{"formula": "Ta5V", "sg": "Cmmm", "xc": "DFT (PBEsol)", "enthalpy of formation [eV atom⁻¹]": 0.03}
{"formula": "1T'-molybdenum ditelluride", "case": "conduction electrons", "xc": "r²SCAN + SOC", "remark": "The undoped crystal's own electrons and holes change the coefficient by 10 μV/K or more up to 10²⁰ per cm³ at 300 K, up to 10²¹ at 600 K and up to 10²¹ at 900 K, and the second set's often at heavier doping and lower temperature too. Those values hang on the overlap, and on giving electrons and holes the same relaxation time. r2SCAN can close a real gap. HSE06 gives these bands no gap", "maximum PF/τ at 300 K [×10¹⁰ W/(m K² s)]": 5.4, "maximum PF/τ at 600 K [×10¹⁰ W/(m K² s)]": 14, "maximum PF/τ at 900 K [×10¹⁰ W/(m K² s)]": 13}
{"formula": "RuIr3O8", "sg": "R-3", "xc": "DFT (PBEsol)", "lowest zone-center optical phonon frequency (negative if imaginary) [1/cm]": 190.7, "phonon resistivity ρph perpendicular to c at T = 300 K [μΩ cm]": 20.21, "phonon-limited resistivity along the c axis at 300 K [μΩ cm]": 25.77, "λep": 0.322, "mean free path of electrons at 300 K [nm]": 5.270}
{"formula": "LuVF6", "sg": "C2/m", "xc": "r²SCAN+U", "formation energy relative to the convex hull [meV per atom]": 39, "ρ_calc [g/cm3]": 4.36}
{"formula": "TaAsO5", "sg": "P4/nmm", "case": "under uniaxial strain of -3.6% in the [110] direction, other dimensions fixed", "xc": "r2SCAN meta-GGA", "lowest zone-center optical phonon frequency (negative if imaginary) [1/cm]": -125.0, "average ε∞": 3.955, "direction-averaged n(0)": 1.989}
{"formula": "thallium indium disulfide-III", "sg": "P63/mmc", "xc": "HSE06 hybrid DFT", "calculated direct gap Eg^dir [eV]": 1.97, "calculated band gap with SOC [eV]": 0.83, "calculated direct gap Eg,dir with spin-orbit coupling included [eV]": 1.91, "expt.": "TlInS2 (C2/c): band gap = 2.2 eV (indirect); TlInS2 (layered, C2/c): smallest direct gap = 2.58 eV (10 K, absorption and reflection spectroscopy)"}
{"formula": "Zn4B6O12S", "sg": "I-43m", "case": "conduction electrons", "xc": "r²SCAN + SOC", "S at carrier concentration 1e+18 cm⁻³ and T = 600 K [μV K⁻¹]": -497, "S at carrier concentration 1e+19 cm⁻³ and T = 600 K [μV K⁻¹]": -302, "S at carrier concentration 1e+20 cm⁻³ and T = 600 K [μV K⁻¹]": -127}
{"formula": "HfxZr1−xN (x = 0.5)", "sg": "Fm-3m", "case": "random mixed crystal", "xc": "r2SCAN meta-GGA", "average volume per atom [Å^3/atom]": 11.8}
{"formula": "Y5In3", "sg": "P63/mcm", "case": "(0001) surface, ending in Y3In3 over 2 Y and, on the other side, ending in 2 Y over Y3In3", "xc": "r2SCAN meta-GGA", "mean surface excess energy per unit area [J m⁻²]": 1.02, "average of the principal surface stresses (mean of both faces, tension positive) [N/m]": 0.1}
{"formula": "Na4BaCl6", "sg": "Cmcm", "xc": "r²SCAN + SOC", "band gap Eg including spin-orbit coupling (r2SCAN) [eV]": 5.49}
{"formula": "ordered Ba2SeI0.5Br0.5", "sg": "P2/m", "xc": "r²SCAN+rVV10", "Br 4p orbital occupancy per atom": 5.8, "occupied Br 4p band center relative to the Fermi level [eV]": -6.19}
{"formula": "Ba3CuPtO6", "sg": "C2/c", "case": "T/K = 600", "xc": "r2SCAN meta-GGA", "intragrain lattice thermal conductivity along a for a grain size of 100 nm [W m⁻¹ K⁻¹]": 2.3, "b-axis κph within one 100 nm crystallite [W m⁻¹ K⁻¹]": 1.5, "κL along c in a single 100 nm grain [W m⁻¹ K⁻¹]": 2.3}